β1-NiZn in P4/mmm
functional: r2SCAN
V/N: 11.6 A^3/atom
experiment: volume 12.19 Å³/atom (diffraction)

CaF2-type nickel disilicide, (110) in-plane biaxial strain of -2.25%
functional: CHGNet 0.3.0 (machine-learned potential)
V/N: 13.0 A^3/atom
experiment: unstrained NiSi2 (Fm-3m): volume 13.17 Å³/atom (diffraction)

Rb$_{4}$Pa$_{3}$UO$_{12}$ in Im$\bar{3}$m, No. 229
functional: r2SCAN
V/N: 16.7 A^3/atom

SrIr$_{2}$Zn$_{3}$ in Cmcm, No. 63
functional: r2SCAN
V/N: 18.6 A^3/atom

Ti$_{4}$Mn$_{3}$Co in P4/mmm, No. 123
functional: r2SCAN
V/N: 13.4 A^3/atom

Sc$_{7}$Ir$_{2}$Se$_{2}$ in Imm2, No. 44
functional: r2SCAN
V/N: 20.3 A^3/atom

B11 TiAu in P4/nmm, No. 129, +2.4% [001] uniaxial strain
functional: HSE06
V/N: 16.8 A^3/atom
experiment: unstrained TiAu (Pm-3m): volume 17.23 Å³/atom (diffraction)

Sc$_{4}$Ni$_{2}$RuGa in R$\bar{3}$m, No. 166
functional: r2SCAN
V/N: 16.6 A^3/atom

CdSe in R-3m
functional: r2SCAN+rVV10+SOC
V/N: 29.8 A^3/atom
experiment: CdSe (P63mc): volume 28.05 Å³/atom (diffraction)

PbZn3SSe3 in Pmm2
functional: PET-MAD-S 1.6 (machine-learned potential)
V/N: 25.2 A^3/atom

RhPd2Pt in P63/mmc
functional: r2SCAN
V/N: 14.8 A^3/atom

hafnium germanate in Cmmm, No. 65, (100) in-plane biaxial strain of -3.6%
functional: HSE06
V/N: 10.3 A^3/atom
experiment: unstrained HfGeO4 (I41/a): volume 10.34 Å³/atom (diffraction)

K6PdF12 in R-3
functional: r2SCAN
V/N: 18.8 A^3/atom

Ba$_{4}$PTe$_{2}$I in I4/mmm, No. 139
functional: MS-PBEl
V/N: 43.5 A^3/atom

BaMo0.35W0.65O4 in I41/a, random alloy
functional: r2SCAN
V/N: 16.8 A^3/atom

MgPdC in P3
functional: r2SCAN
V/N: 13.5 A^3/atom

NiCu$_{2}$ in Cmcm, No. 63
functional: r2SCAN
V/N: 11.1 A^3/atom

Cu$_{5}$NiCo$_{2}$ in I4/mmm, No. 139
functional: r2SCAN
V/N: 11.4 A^3/atom

Ca$_{3}$Au$_{7}$Sn$_{4}$ in Imm2, No. 44
functional: r2SCAN
V/N: 22.5 A^3/atom

CoNi3 in Pmmn
functional: SevenNet-l3i5 (machine-learned potential)
V/N: 10.9 A^3/atom

C12H12P2S2 in P-1, at 3 GPa
functional: HSE06+D3
V/N: 9.5 A^3/atom

TiSnO$_{4}$ in I4$_{1}$md, No. 109
functional: HSE12s
V/N: 11.0 A^3/atom

Bi$_{2}$Cu$_{2}$O$_{5}$ in Pbcn, No. 60
functional: r2SCAN+rVV10
V/N: 13.2 A^3/atom

PbCrVO$_{5}$ in C2/c, No. 15
functional: r2SCAN+U
V/N: 13.2 A^3/atom